Formula & Symmetry & System & Method & Remark & Result & experiment \\
\hline
Tl3MnO6 & R-3 & - & DFT-r2SCAN & - & average Bader charge of Tl 1.54 e; average Bader charge of Mn 1.90 e; average Bader charge of O -1.09 e & - \\
orthorhombic MnSnSb & Fmmm & - & DFT-r2SCAN & - & real part ε1 of the complex permittivity for 633 nm light -12; absorptive part ε2 of the complex permittivity for 633 nm light 32 & - \\
MnGa2SbO8 & Cmmm & Zn substituting for Ga, 1 in 4 & PBEsol+DMFT & - & largest persistent d-electron local moment in the paramagnet 2.655 μB; largest equal-time local magnetic moment of any d shell 2.968 μB & - \\
orthorhombic BT4 (BaTi4O9) & Pmmn & C-on-O substitution (C_O), site 2b at 0.25 0.75 0.16 & DFT-HSE06 & further charges may be stable & charge-state transition level (4+/2-) referenced to the VBM 3.33 eV; charge-state transition level (4+/2-) under the CBM 1.11 eV & - \\
orthorhombic cadmium(II) chromate (CdCrO4) & Cmcm & hole transport & r²SCAN with spin–orbit coupling & - & maximum power factor per unit relaxation time (PF/τ) for Seebeck magnitudes ≥ 100 μV/K at 300 K 5.4 ×10¹⁰ W/(m K² s) & - \\
rhombohedral bismuth sulphide (Bi2S3) & R-3m & - & HSE06+D3 & - & volume per atom 25 Å³/atom & Bi2S3 (Pnma): volume = 25.35 Å³/atom (diffraction) \\
rhombohedral Hf2Mn3Ir & R-3m & spins parallel & AM05 & - & magnetic moment 0.3 μ_B/atom & - \\
hexagonal calcium ruthenium trioxide (CaRuO3) & P6322 & - & PBEsol+U & - & highest LO frequency of the IR-active modes 674 cm-1 & - \\
orthorhombic RbCoPaS3 & Cmcm & - & DFT-HSE06 & - & computed band-gap energy 1.1 eV & - \\
orthorhombic SrCu2GeSe4 & Ama2 & Tb-on-Sr substitution (Tb_Sr) & r²SCAN with HSE06 band edges & 4f levels left out & charge-state transition level (+/-) referenced to the VBM 1.48 eV; charge-state transition level (+/-) under the CBM 0.22 eV & - \\
triclinic Ba2UO2(PO4)2 & P-1 & (01-1) slab, terminated by O over 2 O & DFT-r2SCAN & - & outward shift δz of outer O atoms with respect to mid-slab 0.00 angstrom & - \\
monoclinic caesium sulfamate (CsNH2SO3) & P21/c & - & DFT-HSE06 & - & computed band-gap energy 7.0 eV & - \\
trigonal CaCd2P2 (10-11)/cubic BaSnO3 (100) interface & - & - & r²SCAN+rVV10 with HSE06 band edges & - & valence band offset Ev(CaCd2P2) − Ev(BaSnO3) 2.79 eV; conduction band offset Ec(CaCd2P2) − Ec(BaSnO3) 1.82 eV & - \\
cubic ScCo2Sn & Fm-3m & - & PET-OMat-S (machine-learned potential) & without LO-TO splitting & highest-frequency Γ mode without LO–TO splitting 257 cm-1 & - \\
BaxCa1−xWO4 (x = 0.25) & I41/a & random-alloy phase & DFT-r2SCAN & - & mixing energy per atom (ΔE_mix) 20.5 meV/atom; regular-solution interaction parameter 0.655 eV per shared site; crystal density 6.20 g/cc; volume expansion relative to Vegard's rule 0.3 % & - \\
double perovskite La2CoIrO6 & - & (010) slab, terminated by a half layer of O over a half layer of O and La & DFT-r2SCAN & - & work function φ 4.2 eV & - \\
monoclinic Zn3In2F8 & C2/m & - & r²SCAN+rVV10 & - & ratio of bulk to shear moduli (K/G) 2.96; longitudinal sound velocity 2.72 km s⁻¹; S-wave velocity VS 1.31 km s⁻¹; average acoustic velocity 1.48 km s⁻¹; Debye temperature (ΘD) 173 K; minimum phonon thermal conductivity 0.46 W/(m·K) & - \\
triclinic silicon(IV) oxide (SiO2) & P1 & Br-on-O substitution (Br_O) (site 3 of 8), 1 in 32 & DFT (LDA) & - & net spin magnetization integrated over the cell 1 μB; maximum local spin moment 0.270 μB & - \\
Ho2CdGe2 & P4/mbm & - & DFT-r2SCAN & - & real part ε1 of the complex permittivity for 633 nm light 12; absorptive part ε2 of the complex permittivity for 633 nm light 18 & - \\
hexagonal WMoTe2Se2 & P-6m2 & Te vacancy (V_Te) & DD-RSH-CAM & - & charge-state transition level (0/-) referenced to the VBM 1.04 eV; charge-state transition level (0/-) under the CBM 0.01 eV & - \\
orthorhombic Cu4Au2Al & Cmmm & - & DFT-r2SCAN & - & free-carrier plasma energy without interband screening 6.53 eV; smallest eigenvalue of the unscreened plasma frequency tensor 5.75 eV; lowest plasmon energy 12.04 eV; localised surface plasmon Q factor (−ε1/ε2) for 633 nm light 1.3; solar-weighted absorptance of an optically thick sample 25 %; luminous transmittance of a 10 nm thick film 31 % & - \\
orthorhombic SrB2Se6 & Cmc21 & - & r²SCAN+rVV10 and r²SCAN & - & most intense Raman peak 279 cm-1; % of total integrated Raman intensity in the dominant peak 36; scattering efficiency of the strongest Raman line 3200 ×10⁻⁹ per cm per sr; Raman efficiency summed over all modes 8700 ×10⁻⁹ per cm per sr; mean optical dielectric constant 5.65 & - \\
monoclinic Mg4IrBi & C2/c & - & DFT-r2SCAN & - & volume-normalised absorption cross-section of a small spherical particle in water over 400–700 nm 15 μm²/μm³; volume-normalised absorption cross-section of a small spherical particle in water over 700–1350 nm 5.8 μm²/μm³ & - \\
hexagonal La5Bi3 & P63/mcm & - & r²SCAN+rVV10 & - & number of electrons outside the atoms per formula unit 0.17 & - \\